Calculated properties

Calculations on BaNi(SeO3)2 [C2/c] with r²SCAN+U yield a distance to the convex hull of 68 meV per atom and a calculated density of 4.65 g/cc.

With r2SCAN, we obtain for monoclinic RhCuLiF6 [C2/c] an effective electron mass at 16° to the [10−1] direction of 38 m₀ and a m_e* along b of 41 m₀.

Calculations on orthorhombic Pd2In4LiSr [Immm] with PET-OMat-S (machine-learned potential) yield an E_f of -0.53 eV per atom.

Calculations on orthorhombic MgBa2P2 [Cmc21] (T/K = 600) with r²SCAN+rVV10 yield an a-axis lattice thermal conductivity of a single 100 nm grain of 1.6 W m-1 K-1, a phonon thermal conductivity in the b direction inside one 100 nm grain of 0.72 W m-1 K-1 and a grain-interior phonon thermal conductivity parallel to c at 100 nm grain size of 1.0 W m-1 K-1.

With r²SCAN+U+rVV10, we obtain for monoclinic VNb2O7 [Cc] (remark: the magnetic order is undecided) a net magnetization of 0.10 Bohr magnetons per atom.

Calculations on Ruddlesden-Popper Fe2Sr3O6 [I4/mmm] with WC (remark: not the ground state) yield an electronic density of states near the Fermi level (within about 0.4 eV) of 0.372 states/eV per atom, a spin polarization near E_F of -70.07 % and a largest single-site spin moment (m_max) of 3.538 Bohr magnetons.

With HSE06, we obtain for H substituting for O (4-fold site) in GdNbO4 [C2/c] (12.5% H) a calculated largest E_g near the Fermi energy of 3.144 eV, a calculated gap between the highest occupied and lowest unoccupied levels of 1.721 eV, a total magnetic moment per cell of 13 Bohr magnetons and a largest single-site spin moment (m_max) of 6.924 Bohr magnetons. In the lab, undoped GdNbO4 (monoclinic fergusonite, C2/c) shows a band gap of 4.93 eV (powder, UV-vis diffuse reflectance).

Calculations on tetragonal TaTlRb2S4 [I-4] with r²SCAN+rVV10 yield an avg. Bader charge (Rb) of 0.84 e, an avg. Bader charge (Tl) of 0.62 e, an avg. Bader charge (Ta) of 2.08 e and an avg. Bader charge (S) of -1.09 e.

Calculations on trigonal LuNaTe2 [P-3m1] with BEEF-vdW (remark: doubtful: the pseudopotential, basis or grid may have caused an error; without LO-TO splitting) yield an ω_max(Γ) of 146 cm^-1.

With r2SCAN, we obtain for Zr0.87Ti0.13O2 glass (remark: a learned potential made the glass) a DC dielectric constant of 25.366.

Calculations on orthorhombic GaZnIr [Fdd2] with r2SCAN yield a calculated density of 13.01 g/cc, a formation energy ΔE_cp relative to the most competing phases of 23 meV per atom, an atomisation energy per atom of 4.21 eV per atom and an electronic density of states at the Fermi level N(E_F) of 0.09 per eV per atom.

With LDA, we obtain for trigonal AgLaMgP2 [P3m1] a lowest optical phonon frequency at Γ (imaginary shown as negative) of 95.89 cm^-1.

With r2SCAN, we obtain for YSc2MgIn4 [R-3m] a V_zz(Y) of -2.21 ×10²¹ V/m², an asymmetry parameter of the electric field gradient at Y of 0.00, a V_zz(Sc) of 0.15 ×10²¹ V/m², an asymmetry parameter of the electric field gradient at Sc of 0.00, an absolute value of eQV_zz/h at the scandium nucleus of 0.794 MHz and a highest-frequency Sc NQR line of 0.170 MHz.

With r²SCAN+rVV10, we obtain for monoclinic Ba6TeSe3S2 [C2/m] an averaged Ba self-IFC of 68 N/m, an averaged Te self-IFC of 75 N/m, an averaged Se self-IFC of 59 N/m and an averaged S self-IFC of 51 N/m.

With r2SCAN, we obtain for orthorhombic VHfB4 [Immm] an atomic volume of 9.0 Å3/atom.

Calculations on tetragonal RhCrV2 [P4/mmm] with r2SCAN yield a small-sphere absorption in water over the 400–700 nm range of 8.8 μm²/μm³ and a small-sphere absorption in water over the 700–1350 nm range of 3.8 μm²/μm³.

Calculations on rock-salt KF(100)/λ-LaBO3(100), coincidence cell 2 with r²SCAN+rVV10 yield a W_sep of 0.610 J/m², a smallest cross-interface atomic separation of 2.42 Å and an interface dipole of -2.09 eV.

With r²SCAN+rVV10, we obtain for C12H12ErNaO12 [C2221] (remark: 4f levels left out) a distance to the convex hull of 131 meV per atom and a calculated density of 2.38 g/cc.

Calculations on PrPdGa [Pnma] with r2SCAN yield an elastic modulus c44 of 34.9 GPa, an elastic modulus c55 of 15.4 GPa and an elastic modulus c66 of 18.5 GPa.

Calculations on tetragonal CoLuC [P42/mmc] (double counting: fixed, bands: pbesol, kelvin: 600) with PBEsol+DMFT at 600 K with a fixed double counting yield a magnetic-ion character at the poorer band edge in DMFT, set to 0 if gapless or if a wide band determines the gap of 0.00 %.

With r²SCAN+U, we obtain for KV3Si2O9 [P63/mmc] a first-neighbor distance r(Si–O) of 1.63 Å, a first-neighbor distance r(V–O) of 1.92 Å and a first-neighbor distance r(K–O) of 2.76 Å.

With r2SCAN, we obtain for K5Pr4Si4O16F [I-4] a V_zz(Si) of 0.95 ×10²¹ V/m², an asymmetry parameter of the electric field gradient at Si of 0.28, a V_zz(F) of -3.28 ×10²¹ V/m² and an asymmetry parameter of the electric field gradient at F of 0.00.

With r²SCAN+U, we obtain for trigonal ZrPaCrO6 [P-31c] a 4d orbital population per Zr atom (occupied states) of 1.7, a VBM-referenced center of mass of the occupied Zr 4d partial DOS of -3.48 eV, a 2p orbital population per O atom (occupied states) of 4.8 and a VBM-referenced center of mass of the occupied O 2p partial DOS of -2.66 eV.

Calculations on tetragonal GaPd2LaGe [P4/nmm] with r2SCAN yield a plasma frequency of 4.67 eV, a v_F,rms of 5.00 ×10⁵ m/s, a product of resistivity and mean free path of 12.0 ×10⁻¹⁶ Ω m², a minimum plasma frequency of 3.95 eV, a maximum plasma energy ħω_p of 4.99 eV and a resistivity × MFP along the best axis of 10.3 ×10⁻¹⁶ Ω m².